First-principles data

We ran r2SCAN+rVV10+SOC on the tetragonal Rh4Sc4Y5 (101) surface (No. 87) (11.8 Å thick film) (remark: doubtful: it includes the strain energy of another functional's geometry) and found that its surface formation energy is 1.3 J/m^2.
We ran r2SCAN+rVV10 with HSE06 band edges on Bi_In in monoclinic In3BiS4 (No. 9) (site 4a: 0.03 0.39 0.78) (remark: further charges may be stable; From another starting structure this defect rearranged the whole cell, so a lower form exists, its energies are upper limits, and its levels may be wrong) and found that its ZPL energy for hole capture by the 0 charge state is 0.73 eV, its structural relaxation energy after a defect of charge 0 captures a hole is 0.34 eV, its avg. phonon energy (h⁺ capture at q = 0) is 16 meV, its HR factor S, lower limit (h⁺ capture, charge state 0) is 20.7, its ΔEb (classical, nonradiative hole capture, q = 0) is 0.11 eV and its emission peak energy for radiative hole capture in charge state 0 is 0.39 eV.
When C_O in monoclinic HfO2 (No. 14) is calculated with HSE06, the (4+/3+) level relative to the valence band maximum is 2.62 eV, the (4+/3+) level's depth below the conduction band minimum is 3.07 eV, the (3+/1+) level relative to the valence band maximum is 2.87 eV, the (3+/1+) level's depth below the conduction band minimum is 2.82 eV, the (1+/2-) level relative to the valence band maximum is 2.97 eV and the (1+/2-) level's depth below the conduction band minimum is 2.72 eV.
We ran r2SCAN+rVV10 on monoclinic HfGeSe6 (No. 12) and found that its EFG Vzz (Hf) is 0.97 ×10²¹ V/m², its hafnium electric field gradient (EFG) asymmetry parameter is 0.52, its unsigned quadrupole coupling constant (QCC) of Hf is 79.3 MHz, its maximum hafnium nuclear quadrupole resonance (NQR) frequency is 16.5 MHz, its EFG Vzz (Ge) is -13.6 ×10²¹ V/m² and its germanium electric field gradient (EFG) asymmetry parameter is 0.24.
When Zr2N2S (P63/mmc) is calculated with r2SCAN + SOC (remark: The undoped crystal's own electrons and holes change the coefficient by 10 μV/K or more up to 10¹⁸ per cm³ at 900 K, and the second set's often at heavier doping and lower temperature too. Those values hang on the gap, and on giving electrons and holes the same relaxation time. r2SCAN usually makes a gap too narrow. HSE06 gives these bands a gap of 1.43 eV), the undoped thermopower S at 600 K with relaxation time inversely proportional to the DOS is 153 uV/K.
We ran r2SCAN on hexagonal Al3Ni2Sc (No. 191) and found that its shear modulus is 82.7 GPa, its Young's modulus (Y) is 205 GPa, its Poisson ratio (ν) is 0.24, its ρ is 4.56 g/cm3, its inverse volume compressibility is 130 GPa and its universal anisotropy index A^U is 0.05.
When monoclinic TaInCa2O6 (No. 12) is calculated with r2SCAN, the unsigned quadrupole coupling constant (QCC) of In is 56.5 MHz, the maximum indium nuclear quadrupole resonance (NQR) frequency is 8.64 MHz, the EFG Vzz (Ta) is -4.86 ×10²¹ V/m², the tantalum electric field gradient (EFG) asymmetry parameter is 0.56, the unsigned quadrupole coupling constant (QCC) of Ta is 373 MHz and the maximum tantalum nuclear quadrupole resonance (NQR) frequency is 77.3 MHz.
We ran r2SCAN on monoclinic Zr6Y2SrN9 (No. 12) and found that its E_surf for the lowest-energy termination of the most easily formed face is 0.98 J/m^2 and its WF of the most easily formed facet in its most stable termination is 1.45 eV.
When tetragonal In3AgMg12 (No. 123) is calculated with r2SCAN, the σ_abs/V for a small spherical nanoparticle in water at λ = 400–700 nm is 7.5 μm²/μm³ and the σ_abs/V for a small spherical nanoparticle in water at λ = 700–1350 nm is 1.6 μm²/μm³.
We ran r2SCAN on wurtzite AlAs and found that its V/N is 23 Å^3/atom. Measurements on AlAs (F-43m) find a volume of 22.67 Å³/atom (diffraction).
When tetragonal Sn2Mg4La (No. 136) is calculated with r2SCAN, the bare Drude plasma energy is 3.99 eV, the lowest unscreened intraband plasma energy over electric-field directions is 3.69 eV, the position of the lowest plasmon resonance is 12.27 eV, the localized surface plasmon resonance quality factor −ε1/ε2 at 633 nm is 0.14, the absorptance averaged over the solar spectrum in the opaque limit is 41 % and the daylight transmission at 10 nm thickness is 23 %.
We ran r2SCAN+rVV10 on C12H12N4 (P21/c) and found that its ΔE_hull is 230 meV atom⁻¹, its cohesive energy per atom is 4.97 eV/atom and its ρ is 1.48 g/cm3.
When S substituting for N (next to 6 Hf) in Hf3ZrN4 (P-6m2) (1 in 16) is calculated with v2-sregTM, the density of states within about 0.4 eV of the Fermi energy is 0.264 states/eV per atom.
When half-Heusler SnNiHf (No. 216) is calculated with AMSET without the carriers' screening of phonons (r2SCAN's bands fitted to HSE06's, with spin-orbit coupling), the ratio of POP to total scattering rate for electrons in the pristine crystal at T = 600 K is 98 %, the ratio of the maximum n-type power factor along the best axis to the worst-axis power factor at the same carrier concentration (AMSET, 600 K) is 1.0, the n-type PF_max at 600 K (AMSET, best axis) is 86.9 μW/(cm K²), the electrical conductivity at an electron concentration of 10¹⁹ cm⁻³ and 600 K (AMSET) is 179 S/cm and the μn from AMSET at 600 K and 10¹⁹ electrons/cm³ is 108 cm²/(V s).
We ran PBEsol on rhombohedral Cu2NiBa (No. 160) and found that its V/N is 20 Å^3/atom.
We ran LDA on MgCo2B2 (I4/mmm) and found that its formation energy per atom is -0.4 eV/atom.